ScTaNi2Si2 [No. 31]; DFT-r2SCAN; volume per atom: 13.8 Å³/atom
RaTiO3 [No. 28]; r2SCANh; volume per atom: 16.4 Å³/atom
ZrOsBe [Pnma]; DFT-PBEsol; volume per atom: 14.3 Å³/atom
Na3SBr [No. 161]; DFT-PBEsol; volume per atom: 27.1 Å³/atom
Fr2AuBr5 [No. 123]; DFT-r2SCAN; volume per atom: 40.2 Å³/atom
sulvanite-type copper vanadium selenide; r2SCAN+rVV10; volume per atom: 21.2 Å³/atom
ScNbGaC [No. 186]; DFT-r2SCAN; volume per atom: 15.4 Å³/atom
FeP2O7 [No. 4]; DFT-r2SCAN; volume per atom: 12.3 Å³/atom
TcSi2 [No. 225]; DFT-r2SCAN; volume per atom: 15.4 Å³/atom
CuAlSiTe4 [No. 82]; r2SCAN+rVV10; volume per atom: 28.5 Å³/atom
BaSrMo2O6 [P4/mmm]; DFT-PBEsol; volume per atom: 12.7 Å³/atom
Nb2WB2 [Cmmm]; DFT-r2SCAN; volume per atom: 12.3 Å³/atom
YNiSi [P63/mmc]; DFT-r2SCAN; volume per atom: 18.2 Å³/atom
MgZnO2 [No. 156], (0001)-plane biaxial strain: -0.75%; MACE-MPA-0 (machine-learned potential); volume per atom: 12.2 Å³/atom
BaGaSnH [No. 156]; PET-OMAD-S (machine-learned potential); volume per atom: 23.2 Å³/atom
Li2GaAlSi2 [No. 115]; DFT-HSE06; volume per atom: 17.0 Å³/atom
TaRuAl2 [I-4m2]; SevenNet-0 (machine-learned potential); volume per atom: 15.4 Å³/atom
Chevrel phase HoMo6S8; DFT-PBE; volume per atom: 18.2 Å³/atom [measured: volume = 17.87 Å³/atom (diffraction)]
Sr2LaN2 [No. 164]; r2SCAN+rVV10; volume per atom: 24.7 Å³/atom
HfCuGe [No. 139]; DFT-r2SCAN; volume per atom: 15.9 Å³/atom
CrB-type BaPb; PET-OMAD-S (machine-learned potential); volume per atom: 40.2 Å³/atom
ThRh3B [P63/mmc]; DFT-r2SCAN; volume per atom: 15.5 Å³/atom
PbSnO3 (lead metastannate) [No. 62]; DFT-r2SCAN; volume per atom: 14.8 Å³/atom [measured: PbSnO3 (Fd-3m): volume = 15.39 Å³/atom (diffraction)]
1T-tin disulfide; r2SCAN+D3(BJ); volume per atom: 22.9 Å³/atom